Na2Zn (space group I4/mcm), (101) surface, 6.7 Å film | GGA-PBE | calculated band gap: 0.00 eV
BaPt3Zn3Si2 (space group Cmcm, No. 63) | GGA-PBEsol | formation energy: -0.62 eV/atom
monoclinic Cd3TeO6 | r²SCAN | net magnetic moment: 0.00 μB/atom
fcc Pd, under biaxial strain of +0.75% in the (001) plane | r²SCAN | density of states within about 0.2 eV of the Fermi level: 2.059 states/eV per atom | mean Fermi velocity: 2.886 10⁵ m/s | Drude plasma energy (mean over directions): 7.266 eV | Drude plasma energy (in the basal plane): 7.271 eV | Drude plasma energy (along c): 7.255 eV | resistivity times mean free path, ρλ (mean over directions): 4.460 10⁻¹⁶ Ω m²; vs lab value: unstrained Pd (Fm-3m): plasma energy = 6.5 eV (crystalline, Drude fit), plasma energy = 5.46 eV (Drude fit by eye to infrared optical constants)